Computed values

| Crystal | Symmetry | System | observed | Method | Compression modulus [GPa] |
|---|---|---|---|---|---|
| ScPt2Si | Cmcm | - | - | r2SCAN | 189 |
| TeSe2 | No. 1 | - | - | r²SCAN+rVV10 | 19 |
| Li3Ga(BO3)2 | No. 2 | - | - | r2SCAN | 73 |
| MoNiB2 | No. 11 | - | - | MACE-MPA-0 (machine-learned potential) | 311 |
| Ag3CuF7 | No. 8 | - | - | r2SCAN | 64 |
| Sc2Cr3O12 | No. 42 | - | - | r²SCAN+rVV10 | 33 |
| C6H11N2O4P | No. 2 | - | - | r²SCAN+rVV10 | 13 |
| Rh2Fe3 | No. 139 | - | - | PET-OMat-S (machine-learned potential) | 183 |
| Y3Rh2Cu | No. 164 | - | - | r2SCAN | 101 |
| PdCuO2 | No. 166 | - | - | PET-OMat-S (machine-learned potential) | 152 |
| C12H13NOS | P21 | - | - | r²SCAN+rVV10 | 10 |
| MnGaAl | No. 38 | - | - | r2SCAN | 93 |
| Mg5Au4Al4 | No. 87 | - | - | r2SCAN | 84 |
| pyrite CuS2 | - | - | bulk modulus 99 GPa (powder, synchrotron X-ray diffraction in a diamond anvil cell to 29.6 GPa) | r2SCAN | 87 |
| CaSr2Sb2 | No. 164 | - | - | PET-OMAD-S (machine-learned potential) | 33 |
| C10H20Br2GeS4 | No. 13 | - | - | r²SCAN+rVV10 | 12 |
| TaRu | No. 10 | - | - | r2SCAN | 266 |
| LaZr4S8 | No. 166 | - | - | r2SCAN | 57 |
| TiV4W | No. 216 | - | - | r2SCAN | 203 |
| rosiaite-type CaSb2O6 | - | - | - | r2SCAN | 110 |
| PtO | P42/mmc | - | - | PBEsol | 214 |
| Pd3Ge2 | No. 63 | - | - | r²SCAN+rVV10 | 159 |
| Rb2TeBr2Cl4 | No. 87 | - | - | r²SCAN+rVV10 | 16 |
| MoWSiGe3 | Amm2 | 1 + 1 superlattice | - | PBEsol | 195 |